Calculated properties

* RbKCl2F2 (I4mm): r2SCAN meta-GGA enthalpy of formation -2.0 eV/atom
* Pt3S2Sn2 (R-3m): WC (remark: doubtful: it includes the strain energy of another functional's geometry) enthalpy of formation -0.4 eV/atom
* epsilon-dititanium nitride (P42/mnm): DFT (PBEsol) enthalpy of formation -1.5 eV/atom [experimental value: formation enthalpy -397.4 kJ/mol (handbook value quoted as experimental)]
* AsH4Si2 (Fddd): r2SCAN meta-GGA enthalpy of formation 0.0 eV/atom
* AgAl3Ca3 (C2/m): r2SCAN meta-GGA enthalpy of formation -0.3 eV/atom
* Li2SO4·H2O (P21): vdW-DF-cx enthalpy of formation -1.7 eV/atom [experimental value: formation enthalpy -414.8 kcal/mol for Li2SO4(H2O) (298 K)]
* GeScTe4 (Cmc21): r²SCAN+D4 enthalpy of formation -0.6 eV/atom
* In3GaN2As2 (Cm): SevenNet-l3i5 (machine-learned potential) enthalpy of formation 0.0 eV/atom
* VTiGe (P-62m): HSE06 hybrid DFT (remark: doubtful: it includes the strain energy of another functional's geometry) enthalpy of formation -0.4 eV/atom
* α-Ga4GeO8: r²SCANh enthalpy of formation -2.0 eV/atom
* PaTe4Y (R-3m): r²SCANh enthalpy of formation -1.2 eV/atom
* Cu2GePt (P4/mmm), nonmagnetic calculation: r2SCAN meta-GGA enthalpy of formation -0.1 eV/atom
* LaHgHfSb3 (P21/m): MACE-MPA-0 (machine-learned potential) enthalpy of formation -0.6 eV/atom
* AuCl6Cs2Cu (I4/mmm): r2SCAN meta-GGA enthalpy of formation -1.4 eV/atom
* Ac2LiO6Rh (C2/m): r2SCAN meta-GGA enthalpy of formation -2.5 eV/atom
* Ba3GaAlGe2 (Imm2): r2SCAN meta-GGA enthalpy of formation -0.6 eV/atom
* C8H7ClO (P212121): r²SCAN+rVV10 enthalpy of formation -0.2 eV/atom
* Ce3Ge13Ru4 (P42mc): r2SCAN meta-GGA enthalpy of formation -0.4 eV/atom
* Li6MnSe4 (P63mc): r2SCAN meta-GGA enthalpy of formation -1.3 eV/atom
* CoPtZr2 (Pmc21): DFT (PBEsol) enthalpy of formation -0.7 eV/atom
* GeInO10TiTl3 (Pm): HSE06 hybrid DFT enthalpy of formation -1.4 eV/atom
* D019 YMg3 (P63/mmc): PET-OMAD-S (machine-learned potential) enthalpy of formation -0.1 eV/atom
* V2NbMo (P4/mmm): RPA@PBEsol (remark: doubtful: it includes the strain energy of another functional's geometry) enthalpy of formation 0.0 eV/atom
* CuV (Pm-3m): RPA@PBEsol (remark: doubtful: it includes the strain energy of another functional's geometry) enthalpy of formation 0.2 eV/atom